DFT results

According to r²SCAN, Fe4AlSi3 (P4/mmm) has a bulk modulus of 255 GPa.

At the HSE06 level, RuAl2B2 (P4/mbm) shows a bulk modulus of 228 GPa.

At the r²SCAN level, IrPt2Cu (Cmmm) shows a bulk modulus of 274 GPa.

According to SevenNet-l3i5 (machine-learned potential), In2PbBr2I2 (C2/m) has a bulk modulus of 10 GPa.

In the lab, LaPtGe (I41md) shows a bulk modulus of 144 GPa (tetragonal, non-centrosymmetric ordered alpha-ThSi2 type, 300 K, high-pressure synchrotron powder XRD). According to r²SCAN, LaPtGe (I4_1md) has a bulk modulus of 108 GPa.

Measurements on Ca3V2O8 (trigonal whitlockite-related, R3c) find a bulk modulus of 69 GPa (296 K, high-pressure synchrotron powder XRD). At the r²SCAN level, Ca3V2O8 (calcium orthovanadate) (Fddd) shows a bulk modulus of 86 GPa.

At the r2SCAN+U level, Sr4CoO6 (R-3c) shows a bulk modulus of 102 GPa.

At the r2SCAN+rVV10 level, ZrP2O6F2 (P-3m1) shows a bulk modulus of 38 GPa.

According to r2SCAN+rVV10, LaNi4Bi12 (Im-3) has a bulk modulus of 72 GPa.

According to r²SCAN, Pr3GaSe2 (Immm) has a bulk modulus of 66 GPa.

According to r²SCAN, Ni5Ge (Cmmm) has a bulk modulus of 210 GPa.

According to r²SCAN, Zr7O8N4 (P1) has a bulk modulus of 216 GPa.

At the r²SCAN level, Rh4GaGe3 (R3) shows a bulk modulus of 145 GPa.

According to r²SCAN, Mo5B3 (I4/mcm) has a bulk modulus of 310 GPa.

According to r²SCAN, Hf6NiSb2 (P-62m) has a bulk modulus of 133 GPa.

According to r²SCAN, Li5Cu2Si2 (P-3m1) has a bulk modulus of 55 GPa.

According to SevenNet-l3i5 (machine-learned potential), K2NaOI (P4/mmm) has a bulk modulus of 16 GPa.

Experiment gives NiFe2O4 (Fd-3m) a bulk modulus of 198.2 GPa (single crystal, from measured single-crystal elastic constants). According to r2SCAN+rVV10, inverse spinel nickel ferrite (Imma) has a bulk modulus of 204 GPa.

According to r²SCAN, Hf2TiN2 (C2/m) has a bulk modulus of 218 GPa.

At the EAM (force field) level, TaWAl2 (Pm) (remark: doubtful: it relaxed to a cell whose proportions differ from the given one's by over 8%) shows a bulk modulus of 125 GPa.

At the r²SCAN level, Y13Sc3 (Amm2) shows a bulk modulus of 43 GPa.

According to r²SCAN, Sr2Al2Ge2P (C2/m) has a bulk modulus of 50 GPa.

As measured, BaMoO4 (I41/a) has a bulk modulus of 56 GPa (scheelite, high-pressure synchrotron powder X-ray diffraction). According to r2SCANh, scheelite-type BaMoO4 (I41/a) has a bulk modulus of 64 GPa.

At the r2SCAN+U level, Cs2Mn(SO4)F3 (P2_1/c) shows a bulk modulus of 29 GPa.